DFT results

Crystal; Space group; Case; Functional; Remark; Result; expt.
Ca2Pt4CuSi3; P-4m2; -; r2SCAN; -; "convex hull distance ΔE_hull 12 meV per atom; energy of cohesion 5.41 eV per atom; DOS at the Fermi level 0.52 per eV per atom; γ_band 12.2 mJ/(mol K²); mass per unit volume 9.63 g/cm³; E_form (SOC) -0.909 eV per atom"; -
La12InSi5; Immm; -; r2SCAN; -; "convex hull distance ΔE_hull 22 meV per atom; energy of cohesion 4.62 eV per atom; DOS at the Fermi level 0.81 per eV per atom; γ_band 34.6 mJ/(mol K²); mass per unit volume 5.75 g/cm³"; -
ordered Ba0.5Ca0.5Mg3; Amm2; -; r2SCAN; -; "convex hull distance ΔE_hull 118 meV per atom; energy of cohesion 1.78 eV per atom; DOS at the Fermi level 0.61 per eV per atom; γ_band 5.72 mJ/(mol K²); mass per unit volume 2.24 g/cm³"; -
V3CrRh6; P21/m; -; r2SCAN; -; "convex hull distance ΔE_hull 31 meV per atom; energy of cohesion 5.37 eV per atom; DOS at the Fermi level 0.66 per eV per atom; γ_band 15.6 mJ/(mol K²); mass per unit volume 10.12 g/cm³"; -
SrMg5Ge3; Pnma; -; PET-MAD, harmonic, at constant volume, on a structure that the potential relaxed and DFT didn't; -; MLIP harmonic CV(298 K) 208.8 J/(mol K); -
La2YMg5; I4/mmm; -; r2SCAN; -; "convex hull distance ΔE_hull 46 meV per atom; energy of cohesion 2.66 eV per atom; DOS at the Fermi level 0.84 per eV per atom; γ_band 15.76 mJ/(mol K²); mass per unit volume 3.62 g/cm³"; -
Sc3NiAl5; P-62m; -; PBEsol+DMFT; -; Sommerfeld coefficient γ 7.668 mJ/(mol K²); -
ScMg14Ag; P4/mmm; -; r2SCAN; -; "convex hull distance ΔE_hull 33 meV per atom; energy of cohesion 1.94 eV per atom; DOS at the Fermi level 0.37 per eV per atom; γ_band 13.9 mJ/(mol K²); mass per unit volume 2.33 g/cm³"; -
MgPd5Al2; Pbam; -; r2SCAN; -; "convex hull distance ΔE_hull 47 meV per atom; energy of cohesion 4.44 eV per atom; DOS at the Fermi level 0.22 per eV per atom; γ_band 4.16 mJ/(mol K²); mass per unit volume 8.68 g/cm³"; -
HfCuSi; Pnma; -; r2SCAN; -; "convex hull distance ΔE_hull 0.0 meV per atom; energy of cohesion 5.61 eV per atom; DOS at the Fermi level 0.39 per eV per atom; γ_band 2.73 mJ/(mol K²); mass per unit volume 9.98 g/cm³; E_form (SOC) -0.639 eV per atom"; -
Ga2Al2N3P; Cmm2; -; PBEsol; -; "frequency of the lowest Γ-point optical mode (negative values denote imaginary frequencies) 148.4 cm^-1; directionally averaged linear coefficient of thermal expansion (CTE) at room temperature 4.439 ppm/K; average Grüneisen parameter at room temperature 0.848; isobaric heat capacity Cp at room temperature 148.16 J/(mol K); absolute entropy at 298.15 K 135.44 J/(mol K)"; -
sinoite (Si2ON2); -; -; r2SCAN, harmonic; -; "ratio of upper to lower edge energy of the lowest-energy phonon gap with the r2SCAN meta-GGA (taken as 1 if gapless) 1.16; zero-point energy EZP from r2SCAN phonons 113.3 meV per atom; harmonic vibrational entropy at 298 K from r2SCAN 50.5 J/(mol K)"; standard entropy = 44.26 J/(mol K) (sinoite, 298.15 K)
C14 ZrOs2; -; -; r2SCAN; -; "convex hull distance ΔE_hull 0.0 meV per atom; energy of cohesion 7.74 eV per atom; DOS at the Fermi level 0.80 per eV per atom; γ_band 5.67 mJ/(mol K²); mass per unit volume 15.6 g/cm³; E_form (SOC) -0.452 eV per atom"; Sommerfeld coefficient = 8.01 mJ/(mol K²) (from the normal state's heat capacity, on a polycrystal)
Ga2SbBi; I-42d; -; PET-OMAD-S (machine-learned potential); -; "frequency of the lowest Γ-point optical mode (negative values denote imaginary frequencies) 37.43 cm^-1; directionally averaged linear coefficient of thermal expansion (CTE) at room temperature 5.927 ppm/K; average Grüneisen parameter at room temperature 0.578; isobaric heat capacity Cp at room temperature 96.44 J/(mol K); absolute entropy at 298.15 K 172.56 J/(mol K)"; -
CaYIr2Rh2; Imm2; -; PBEsol+DMFT; -; Sommerfeld coefficient γ 12.498 mJ/(mol K²); -
amorphous SiC4.556 (2.931 g/cm3); -; -; r2SCAN+rVV10; a learned potential made the glass; "vibrational entropy (300 K) 0.819 k_B per atom; zero-point energy per atom 142 meV per atom"; -
Y3Ge2Si2; C2/m; -; r2SCAN; -; "convex hull distance ΔE_hull 25 meV per atom; energy of cohesion 5.02 eV per atom; DOS at the Fermi level 0.46 per eV per atom; γ_band 7.56 mJ/(mol K²); mass per unit volume 5.23 g/cm³"; -
Y3AlGe3; Cmcm; -; r2SCAN; -; "convex hull distance ΔE_hull 6 meV per atom; energy of cohesion 4.80 eV per atom; DOS at the Fermi level 0.48 per eV per atom; γ_band 7.91 mJ/(mol K²); mass per unit volume 5.60 g/cm³"; -
ZnMnTeSe; R3m; -; r2SCAN+rVV10; -; "molar heat capacity at constant volume at 50 K 38.4 J/(mol K); molar heat capacity at constant volume at 100 K 70.4 J/(mol K); molar heat capacity at constant volume at 200 K 90.4 J/(mol K); molar heat capacity at constant volume at 298 K 95.2 J/(mol K); molar heat capacity at constant volume at 600 K 98.8 J/(mol K); molar heat capacity at constant volume at 1000 K 99.2 J/(mol K)"; -
Hf3Fe2Si3; Cmcm; double counting: fixed, bands: r2scan, kelvin: 600; r2SCAN+DMFT at 600 K with a fixed double counting; -; "magnetic-ion character at the poorer band edge in DMFT, set to 0 if gapless or if a wide band determines the gap 0.00 %; electronic heat capacity coefficient by DMFT 15.68 mJ/(mol K²)"; -
NaLaFeO4; I4mm; -; r2SCAN+U; -; "convex hull distance ΔE_hull 52 meV per atom; DOS at the Fermi level 0.10 per eV per atom; γ_band 1.54 mJ/(mol K²); mass per unit volume 5.34 g/cm³"; -
Ca2CoIn8; P4/mmm; -; r2SCAN; -; "convex hull distance ΔE_hull 33 meV per atom; energy of cohesion 2.85 eV per atom; DOS at the Fermi level 0.38 per eV per atom; γ_band 9.8 mJ/(mol K²); mass per unit volume 6.78 g/cm³"; -
Gd3YO6; R-3; -; r2SCAN, quasi-harmonic to first order, at constant pressure, with the electrons' part, if any; -; Cp(300 K) from r2SCAN 209 J/(mol K); -
IrCuGa4; I4_1/amd; -; r2SCAN; -; "convex hull distance ΔE_hull 39 meV per atom; energy of cohesion 4.00 eV per atom; DOS at the Fermi level 0.37 per eV per atom; γ_band 5.22 mJ/(mol K²); mass per unit volume 8.99 g/cm³; E_form (SOC) -0.265 eV per atom"; -